DFT (PBEsol) run on VHfCN in I-4m2 finished: lowest optical-branch frequency at the BZ center (negative for an imaginary mode) = 112.3 cm⁻¹
r2SCAN+rVV10 run on Lu₂CBr₂ in R3̄m, #166 finished: electron density-of-states effective mass = 2.2 m₀, effective density of states in the conduction band at 300 K = 8.1e+19 cm⁻³, energy separation between the two lowest conduction bands = 3.39 eV, hole effective mass = 1.6 m₀, hole DOS mass mdh = 3.1 m₀, effective density of states for holes at T = 300 K = 1.4e+20 cm⁻³
r2SCAN meta-GGA run on Na₂CdZrS₄ in P2/m, #10 finished: electron effective mass along the b axis = 0.31 m₀, [101]-direction electron mass = 0.96 m₀, electron effective mass along a direction 3° from [101̄] = 15 m₀
r2SCAN meta-GGA run on Ba₂CaPt₂ in P4/mbm, #127 finished: interband imaginary permittivity ε″ at 0.5 eV = 34, interband imaginary permittivity ε″ at 0.75 eV = 26, interband imaginary permittivity ε″ at 1 eV = 19, interband imaginary permittivity ε″ at 1.25 eV = 15, interband imaginary permittivity ε″ at 1.5 eV = 12, interband imaginary permittivity ε″ at 2 eV = 9.0
PET-OMat-S+D3(BJ) (machine-learned potential) run on GeSe2 in Fdd2, +1.2% biaxial strain in the (100) plane finished: strain-induced change in total energy = 0.889 meV per atom, mean biaxial stress (tension positive) = 0.396 GPa
HSE06 hybrid DFT run on amorphous InGaZnO4, S on O's site (remark: this method failed its lab check; a learned potential made the glass) finished: standard deviation of the (+2/+1) charge transition level above the VBM across sites = 0.39 eV, standard deviation of the (+1/0) charge transition level above the VBM across sites = 0.21 eV, standard deviation of the (+2/0) charge transition level above the VBM across sites = 0.25 eV
HSE06 hybrid DFT run on BiV3O9 in C2221 finished: computed minimum direct energy gap = 4.07 eV, computed electronic band gap Eg with SOC included = 3.81 eV, computed SOC-corrected minimum direct gap = 3.87 eV
r2SCAN meta-GGA run on Sr2Au15Sn2 in R-3m finished: orbital-resolved DOS at EF for Sr 4d (eV⁻¹ per Sr atom) = 0.32, orbital-resolved DOS at EF for Au 5d (eV⁻¹ per Au atom) = 0.087, orbital-resolved DOS at EF for Sn 5s (eV⁻¹ per Sn atom) = 0.037, orbital-resolved DOS at EF for Sn 5p (eV⁻¹ per Sn atom) = 0.56
r2SCAN meta-GGA run on Ag4GaAl3 in C2/m finished: Fermi-level density of states = 0.30 per eV per atom
SCAN run on NaSi₃BO₈ in P1̄, #2 finished: K0 = 77 GPa [measured: bulk modulus 68.7 GPa (triclinic feldspar, B ordered in T1o, high-pressure powder X-ray diffraction)]
r2SCAN+rVV10 with HSE06 band edges run on Ima2 Ca₂Al₂O₅ (110) covered by C2/m As₂Te₃ (100) finished: hole barrier from As₂Te₃ into Ca₂Al₂O₅ = 0.18 eV, electron barrier from Ca₂Al₂O₅ into As₂Te₃ = -4.44 eV
HSE06 hybrid DFT run on NaAsS₂ in P2₁/c, #14 finished: computed E_gap = 2.07 eV [measured: band gap 2.23 eV]